First-principles data

With r²SCAN+rVV10, we obtain for InZrTe₂ (P-3m1) a ΔE_f of -0.74 eV per atom. Calculations on Heusler Ni₂HfAl with optB86b-vdW yield a ΔE_f of -0.65 eV per atom. When Ni2HfAl (Fm-3m) is measured, the formation enthalpy is -232.8 kJ/mol (high-temperature direct synthesis calorimetry). Calculations on the (110) face of SrCaAuAg (F-43m) (d_slab = 5.2 Å) with HSE yield a computed bandgap of 0.00 eV. Calculations on LaScGe (I4/mmm) (NM calculation) with r²SCAN yield a B_0 of 63 GPa. With r²SCAN+U, we obtain for RbLuNiO₃ (Cmcm) an E(VB) − E(VB−1) in the spin channel of the valence-band maximum of 0.13 eV. Calculations on chalcopyrite MgSiAs₂ (I-42d) (at a pressure of 1 GPa) with r²SCAN yield a lowest optical phonon frequency at Γ (imaginary shown as negative) of 83.99 cm⁻¹, a mean electronic dielectric constant ε_∞ of 8.646 and a n_avg (long-wavelength limit, mean over directions) of 2.940. With HSE, we obtain for KMoOCl₄ (P2₁/c) a computed smallest valence-to-conduction band separation at the same k-point of 2.96 eV. Calculations on Co₅WSi₄ (P4/mmm) with r²SCAN yield a single-crystal elastic constant C13 of 199.8 GPa, a single-crystal elastic constant C33 of 366.5 GPa, a single-crystal elastic constant C44 of 98.91 GPa, a maximum spin magnetic moment on a single atom of 0.917 Bohr magnetons, a ν_H of 0.328 and a polycrystalline longitudinal elastic wave velocity v_l of 6.505 km s⁻¹. Calculations on BaPdPt₂ (R-3m) with r²SCAN yield an orbital-resolved DOS at E_F for Ba 5d (eV⁻¹ per Ba atom) of 0.099, an orbital-resolved DOS at E_F for Pd 4d (eV⁻¹ per Pd atom) of 0.80 and an orbital-resolved DOS at E_F for Pt 5d (eV⁻¹ per Pt atom) of 0.74. With r²SCAN with HSE06's shift, we obtain for melt-quenched amorphous La₂O₃-Al₂O₃-Ta₂O₅ (molar ratio 53:34:13) (remark: a learned potential made the glass) a computed band gap energy by the Tauc method of 5.300 eV and a n at 633 nm of 1.938. Calculations on a Ni-on-Sc antisite (NiSc) in Ni₂Sc₂O₇ (Fd-3m) with HSE yield an E(0/−1) - E_VBM of 0.95 eV and an E_CBM - E(0/−1) of 1.06 eV. Calculations on C₁₅H₁₅BF₄N₂ (P2₁) with r²SCAN+rVV10 yield a principal component of the electric field gradient at the boron site of -0.059 ×10²¹ V/m², an asymmetry parameter η of the B EFG tensor of 0.54, an absolute value of the nuclear quadrupole coupling constant of boron of 0.058 MHz and a frequency of the uppermost B NQR line of 0.031 MHz. With r²SCAN with HSE06 band edges, we obtain for the HfNi₂Ga/Ga₂AsSb (001) contact (remark: this method failed its lab check) an E_c − E_F at the interface of 0.18 eV and an E_F − E_v at the interface of 0.23 eV. Calculations on ScTi₂TaC₄ (I4/mmm) with r²SCAN yield a ΔE_f of -0.86 eV per atom. With r²SCAN, we obtain for Ta₂NbSi₂ (P4/mbm) a V/N of 15.7 Å^3/atom. With r²SCAN, we obtain for Al₂Si₇C₇N₂ (P3m1) a B_0 of 222 GPa. With r²SCAN, we obtain for SrAlON (Pca2₁) (temperature: 300 K) a phonon thermal conductivity along the a axis of 3.5 W/m·K, a b-axis lattice thermal conductivity of 2.7 W/m·K and a lattice part of the thermal conductivity along c of 4.7 W/m·K. Calculations on HgBeO₂ (I-42d) with r²SCAN yield a principal component of the electric field gradient at the beryllium site of -0.046 ×10²¹ V/m², an asymmetry parameter η of the Be EFG tensor of 0.00, an absolute value of the nuclear quadrupole coupling constant of beryllium of 0.059 MHz, a frequency of the uppermost Be NQR line of 0.029 MHz, a principal component of the electric field gradient at the oxygen site of -3.14 ×10²¹ V/m² and an asymmetry parameter η of the O EFG tensor of 0.91. Calculations on Ru₂Al₁₁Pb (P1) (intermediate pair) with r²SCAN (remark: doubtful: the reference from which the result counts may be unsound) yield a pair binding energy (negative = bound) of -0.221 eV. With r²SCAN, we obtain for orthorhombic NdGaO₃ (temperature: 300 K) a phonon thermal conductivity along the a axis of 5.4 W/m·K, a b-axis lattice thermal conductivity of 6.7 W/m·K and a lattice part of the thermal conductivity along c of 7.1 W/m·K. When NdGaO3 (Pnma) is measured, the thermal conductivity is 5.9 W/(m K) (295 K, dc heated bar). With HSE, we obtain for chalcopyrite ZnSnAs₂ (I-42d) a computed smallest valence-to-conduction band separation at the same k-point of 0.76 eV, a bandgap calculated with spin–orbit coupling (SOC) of 0.64 eV and a computed direct gap E_g,dir with spin-orbit coupling included of 0.64 eV. Measurements on ZnSnAs2 (I-42d) find a band gap of 0.59 eV (single crystal) and a band gap of 0.7 eV (polycrystal, thermal gap from Arrhenius slope of high-temperature conductivity). With HSE, we obtain for the Sr 3d5/2 XPS peak of Sr₂P₂S₆ (P2₁/c) a binding energy relative to the valence band maximum of 131.21 eV. Calculations on TaCu₃ (Pm-3m) with SevenNet-0 (machine-learned potential) yield a V/N of 13.1 Å^3/atom. Calculations on a dilute Al impurity in Ga₂Ti₇O₆ (C2/m) with r²SCAN (remark: it replaces Ga) yield a solution energy referenced to the solute chemical potential at saturation of 0.75 eV and a ΔV on adding the solute of 0.8 Å³ per solute atom.